{"compound": "perovskite potassium zinc trifluoride", "method": "r²SCAN", "electron effective mass [m_e]": 0.47}
{"compound": "orthorhombic Cu1 Na2 Se2", "space_group": "Cmc21", "method": "r²SCAN", "plasma frequency [eV]": 2.11, "rms Fermi velocity [×10⁵ m/s]": 2.25, "resistivity times mean free path [×10⁻¹⁶ Ω m²]": 26.4, "lowest plasma frequency [eV]": 1.19, "highest plasma frequency [eV]": 2.95, "resistivity times mean free path along best axis [×10⁻¹⁶ Ω m²]": 14.1}
{"compound": "tetragonal Cu4 Hf1 Zn4", "space_group": "I4/mmm", "method": "r²SCAN", "states at the Fermi level [per eV per atom]": 0.31}
{"compound": "monoclinic ordered CaSe0.2S0.8", "space_group": "C2/m", "system": "at 300 kelvin", "method": "r²SCAN", "lattice thermal conductivity [W/(m K)]": 9.9, "isotopically pure lattice thermal conductivity [W/(m K)]": 10, "lattice thermal conductivity in 100 nm grains [W/(m K)]": 6.3, "lattice thermal diffusivity [mm²/s]": 6.1, "isochoric heat capacity [MJ/(m³ K)]": 1.62, "heat capacity weighted anharmonic linewidth percent of frequency": 0.72}
{"compound": "cubic Ge1 Sc2 Se4", "space_group": "Fd-3m", "system": "Se on the Ge site, growth conditions giving the lowest defect formation energy", "method": "r2SCAN+rVV10 with HSE06 band edges", "remark": "further charges may be stable", "formation energy with Fermi level at valence band top (charge 0) [eV]": 1.27}
{"compound": "monoclinic Ba3 O13 V4", "space_group": "C2/c", "observed": "volume 16.68 Å³/atom (diffraction)", "method": "r²SCAN", "volume [Å³/atom]": 16.9}
{"compound": "trigonal Ag1 F6 In1 Ni1", "space_group": "P-31c", "method": "r2SCAN+U and HSE06", "static dielectric constant": 5.8}
{"compound": "orthorhombic C3 Sr2", "space_group": "Fdd2", "system": "electrons as charge carriers", "method": "HSE06 + spin-orbit coupling", "highest power factor over relaxation time (300 K) [×10¹⁰ W/(m K² s)]": 17, "highest power factor over relaxation time (600 K) [×10¹⁰ W/(m K² s)]": 33, "highest power factor over relaxation time (900 K) [×10¹⁰ W/(m K² s)]": 48}
{"compound": "monoclinic F5 Na2 Ni1", "space_group": "C2/c", "method": "r2SCAN+U", "energy above hull [meV/atom]": 9, "density [g/cm³]": 3.30}
{"compound": "tetragonal Cu4 O3", "space_group": "I41/amd", "observed": "a = 5.837, c = 9.932 Å", "method": "rVV10", "lattice constant a [Å]": 5.933, "lattice constant c [Å]": 9.942}
{"compound": "B1 burnt lime", "system": "under 4 GPa pressure", "observed": "CaO (cubic, Fm-3m) at ambient pressure: refractive index 1.837 (293 K)", "method": "HSE06+BSE", "binding energy of the lowest direct exciton [eV]": 0.473, "energy of the lowest bright exciton [eV]": 5.197, "refractive index at 589 nm with excitons": 2.038}
{"compound": "rhombohedral manganese(IV) oxide (MnO2)", "space_group": "R-3m", "observed": "MnO2 (phase not stated): refractive index 2.25 (at 589 nm)", "method": "r2SCAN+U+rVV10 shifted to the HSE06 gap", "refractive index at 589 nm (across c)": 2.82, "refractive index at 589 nm (along c)": 2.23}